RhMnZrGe (F-43m) was studied in SOGGA11, where its theoretical band gap equals 0.16 eV.
In experiments on Al3YB4O12 (R32), the optical gap is 7.5 eV (ultraviolet transmission cutoff). Within r2SCAN, YAB (Al3YB4O12) (R32) is found to have a theoretical band gap of 6.10 eV.
MnP-type VS was studied in vdW-DF-cx, where its theoretical band gap equals 0.00 eV.
Within HSE06, V2In2O7 (C2/m) is found to have a theoretical band gap of 0.91 eV.
Experiment gives SnCsCl3 (cubic perovskite, Pm-3m) a band gap of 2.83 eV (powder, 300 K, UV-visible diffuse reflectance). SnCsCl3 (R3c) was studied in HSE06, where its theoretical band gap equals 3.44 eV.
WSnO3 (R-3) was studied in r²SCAN+rVV10, where its theoretical band gap equals 0.00 eV.
Within HISS, La4O (Pm-3m) ((110) biaxial strain, ε = -2.4%) is found to have a theoretical band gap of 0.00 eV.
PrLi3As2 (P-3m1) was studied in HSE06 (remark: 4f levels left out), where its theoretical band gap equals 0.49 eV.
Within r²SCAN+SOC, HfSc2N (Immm) ((001) biaxial strain, ε = +2.4%) is found to have a theoretical band gap of 0.00 eV.
Within LDA, Hg2Cd4Se2TeS3 (C2) (under an applied pressure of 6 GPa) is found to have a theoretical band gap of 0.17 eV.
As measured, ZnMgO2 (alloy, P63mc) has a band gap of 4.5 eV (film). Within PBEsol, ZnMgO2 (P4/nmm) (-3% biaxial (001) strain at constant perpendicular cell length) is found to have a theoretical band gap of 2.17 eV.
Ni12Co3Mn (P4/mmm) was studied in HISS, where its theoretical band gap equals 0.00 eV.
InB3N2P2 (Pmm2) ((010) biaxial strain, ε = +1.5%) was studied in HSEsol, where its theoretical band gap equals 0.58 eV.
InAuTi4N2 (P-6m2) was studied in PBEsol, where its theoretical band gap equals 0.00 eV.
Within G0W0 with spin-orbit coupling, SbI5Cl4 (P1) is found to have a theoretical band gap of 2.25 eV.
Na2AgMnCl5 (Cmc21) was studied in HSE06, where its theoretical band gap equals 4.29 eV.